{"formula": "Pt2ZnSn", "sg": "F-43m", "case": "at 4 GPa", "xc": "PET-OMAD-S (machine-learned potential)", "lowest zone-center optical phonon frequency (negative if imaginary) [cm^-1]": 104.0}
{"formula": "WSiAs", "sg": "P4/nmm", "xc": "PET-OMAD-S (machine-learned potential)", "lowest zone-center optical phonon frequency (negative if imaginary) [cm^-1]": 106.0}
{"formula": "beryllium dihydride", "sg": "P42/mnm, no. 136", "xc": "PET-OMAD-S (machine-learned potential)", "lowest zone-center optical phonon frequency (negative if imaginary) [cm^-1]": 205.0}
{"formula": "NaTl-type LiGa", "case": "-3% biaxial strain in (001), no Poisson relaxation", "xc": "MACE-MPA-0 (machine-learned potential)", "lowest zone-center optical phonon frequency (negative if imaginary) [cm^-1]": 163.9}
{"formula": "TaReMoP3", "sg": "P-6, no. 174", "xc": "DFT-PBEsol", "lowest zone-center optical phonon frequency (negative if imaginary) [cm^-1]": 132.8, "ab-plane electron-phonon resistivity at 300 K [μΩ-cm]": 57.36, "phonon-limited resistivity along the c axis at 300 K [μΩ-cm]": 25.82, "mean free path l_e of conduction electrons at 300 K [nm]": 7.485}
{"formula": "palladium ditelluride", "sg": "P-3m1, no. 164", "case": "under biaxial strain of +1.2% in the (0001) plane", "xc": "DFT-PBE", "lowest zone-center optical phonon frequency (negative if imaginary) [cm^-1]": 73.84}
{"formula": "perovskite potassium tantalum oxide", "case": "at p = 10 GPa", "xc": "DFT-PBEsol", "lowest zone-center optical phonon frequency (negative if imaginary) [cm^-1]": 129.1}
{"formula": "B2 PdCu", "case": "under biaxial strain of -1.2% in the (001) plane", "xc": "MEAM (force field)", "lowest zone-center optical phonon frequency (negative if imaginary) [cm^-1]": 173.5}
{"formula": "cubic zirconium monocarbide", "case": "under biaxial strain of -1.5% in the (001) plane", "xc": "DFT-r2SCAN", "lowest zone-center optical phonon frequency (negative if imaginary) [cm^-1]": 377.0, "ab-plane electron-phonon resistivity at 300 K [μΩ-cm]": 15.80, "phonon-limited resistivity along the c axis at 300 K [μΩ-cm]": 18.23, "electron-phonon interaction constant lambda": 0.188, "mean free path l_e of conduction electrons at 300 K [nm]": 22.93, "measured": "unstrained ZrC (cubic, Fm-3m): resistivity = 70 μΩ cm"}
{"formula": "RhCuAl2", "sg": "P3m1, no. 156", "xc": "DFT-PBEsol", "lowest zone-center optical phonon frequency (negative if imaginary) [cm^-1]": 92.10, "ab-plane electron-phonon resistivity at 300 K [μΩ-cm]": 11.31, "phonon-limited resistivity along the c axis at 300 K [μΩ-cm]": 11.05, "electron-phonon interaction constant lambda": 0.415, "mean free path l_e of conduction electrons at 300 K [nm]": 9.114}
{"formula": "InAlPAs", "sg": "R3m, no. 160", "case": "under biaxial strain of -1% in the (0001) plane", "xc": "SevenNet-l3i5 (machine-learned potential)", "lowest zone-center optical phonon frequency (negative if imaginary) [cm^-1]": 75.85}
{"formula": "TaMoC2", "sg": "P-3m1, no. 164", "case": "in the TaNbC2 lattice", "xc": "DFT-PBEsol", "lowest zone-center optical phonon frequency (negative if imaginary) [cm^-1]": 132.2}
{"formula": "Zr4Ti2NbN7", "sg": "R-3m, no. 166", "xc": "MACE-MPA-0 (machine-learned potential)", "lowest zone-center optical phonon frequency (negative if imaginary) [cm^-1]": 73.99}
{"formula": "Cd2SSe", "sg": "P-4m2", "xc": "DFT-r2SCAN", "lowest zone-center optical phonon frequency (negative if imaginary) [cm^-1]": 46.97}
{"formula": "CaCd2P2", "sg": "P-3m1, no. 164", "xc": "DFT-PBEsol", "lowest zone-center optical phonon frequency (negative if imaginary) [cm^-1]": 76.12, "isotropic average of the lattice thermal conductivity tensor at 300 K [W/m·K]": 3.566, "κ_L perpendicular to c at 300 K [W/m·K]": 3.818, "κ_L,c(300 K) [W/m·K]": 3.062, "κ_l,avg (300 K, no isotope scattering) [W/m·K]": 3.615}
{"formula": "AgCuAl", "sg": "P3m1, no. 156", "xc": "DFT-PBEsol", "lowest zone-center optical phonon frequency (negative if imaginary) [cm^-1]": 84.37, "ab-plane electron-phonon resistivity at 300 K [μΩ-cm]": 7.119, "phonon-limited resistivity along the c axis at 300 K [μΩ-cm]": 6.026, "electron-phonon interaction constant lambda": 0.335, "mean free path l_e of conduction electrons at 300 K [nm]": 14.47}
{"formula": "antiperovskite Ca3SnO", "sg": "Pm-3m", "case": "-1.5% biaxial strain in the (001) plane", "xc": "DFT-PBE", "lowest zone-center optical phonon frequency (negative if imaginary) [cm^-1]": 105.2}
{"formula": "alpha-magnesium metal", "case": "under biaxial strain of +4.5% in the (10-10) plane", "xc": "DFT-r2SCAN", "lowest zone-center optical phonon frequency (negative if imaginary) [cm^-1]": 102.3, "electron-phonon interaction constant lambda": 0.269, "mean free path l_e of conduction electrons at 300 K [nm]": 24.47, "measured": "unstrained Mg (P63/mmc): electron–phonon coupling constant = 0.28 (point-contact (transport-like) lambda, free-electron model, point-contact spectroscopy)"}
{"formula": "LiInSe2", "sg": "R-3m", "xc": "DFT-PBEsol", "lowest zone-center optical phonon frequency (negative if imaginary) [cm^-1]": 79.78}
{"formula": "AlB2-type HfB2", "sg": "P6/mmm", "case": "at 5 GPa", "xc": "PET-MAD-S 1.6 (machine-learned potential)", "lowest zone-center optical phonon frequency (negative if imaginary) [cm^-1]": 446.3}
{"formula": "cadmium(II) telluride", "case": "under biaxial strain of +1% in the (001) plane", "xc": "DFT (LDA)", "lowest zone-center optical phonon frequency (negative if imaginary) [cm^-1]": 145.5}
{"formula": "NaW2S4", "sg": "P2/m, no. 10", "xc": "MACE-MPA-0 (machine-learned potential)", "lowest zone-center optical phonon frequency (negative if imaginary) [cm^-1]": -187.2}
{"formula": "NaSbN2", "sg": "R-3m, no. 166", "xc": "DFT-PBEsol", "lowest zone-center optical phonon frequency (negative if imaginary) [cm^-1]": 137.5, "isotropic average of the lattice thermal conductivity tensor at 300 K [W/m·K]": 19.38, "κ_L perpendicular to c at 300 K [W/m·K]": 26.58, "κ_L,c(300 K) [W/m·K]": 4.974, "κ_l,avg (300 K, no isotope scattering) [W/m·K]": 19.53}
{"formula": "B20 osmium monosilicide", "xc": "DFT-PBE", "lowest zone-center optical phonon frequency (negative if imaginary) [cm^-1]": 123.2}
{"formula": "HfZr2N3", "sg": "I4/mmm, no. 139", "xc": "MACE-MPA-0 (machine-learned potential)", "lowest zone-center optical phonon frequency (negative if imaginary) [cm^-1]": 106.6}
{"formula": "2H-zinc(II) sulfide", "case": "uniaxial strain ε = +0.5% along [0001]", "xc": "Stillinger-Weber (force field)", "lowest zone-center optical phonon frequency (negative if imaginary) [cm^-1]": 83.63}
{"formula": "Ta2VN3", "sg": "P-6", "xc": "DFT-PBEsol", "lowest zone-center optical phonon frequency (negative if imaginary) [cm^-1]": 151.4, "ab-plane electron-phonon resistivity at 300 K [μΩ-cm]": 17.00, "phonon-limited resistivity along the c axis at 300 K [μΩ-cm]": 20.11, "electron-phonon interaction constant lambda": 0.138, "mean free path l_e of conduction electrons at 300 K [nm]": 18.61}
{"formula": "MgZnO2", "sg": "R-3m", "xc": "PET-OMAD-S (machine-learned potential)", "lowest zone-center optical phonon frequency (negative if imaginary) [cm^-1]": 173.9}
{"formula": "MgCuBi", "sg": "F-43m, no. 216", "case": "in the MgCuSn lattice", "xc": "DFT (LDA)", "lowest zone-center optical phonon frequency (negative if imaginary) [cm^-1]": 176.7}
{"formula": "α-hafnium metal", "xc": "DFT (LDA)", "lowest zone-center optical phonon frequency (negative if imaginary) [cm^-1]": 74.73}
{"formula": "AuGa2", "sg": "Fm-3m", "case": "+1.2% uniaxial strain along [001]", "xc": "DFT-PBEsol", "lowest zone-center optical phonon frequency (negative if imaginary) [cm^-1]": 138.4, "ab-plane electron-phonon resistivity at 300 K [μΩ-cm]": 9.730, "phonon-limited resistivity along the c axis at 300 K [μΩ-cm]": 9.309, "electron-phonon interaction constant lambda": 0.517, "mean free path l_e of conduction electrons at 300 K [nm]": 11.44, "measured": "unstrained AuGa2 (Fm-3m): resistivity = 12.9 μΩ cm (293 K, quoted from Jan and Pearson); unstrained AuGa2 (fluorite, Fm-3m): electron–phonon coupling constant = 0.442 (single crystal, by McMillan's formula, from measured Tc, assuming mu* = 0.1)"}
{"formula": "Mn2SSe", "sg": "P3m1, no. 156", "xc": "PET-OMat-S (machine-learned potential)", "remark": "not the ground state", "lowest zone-center optical phonon frequency (negative if imaginary) [cm^-1]": 60.89}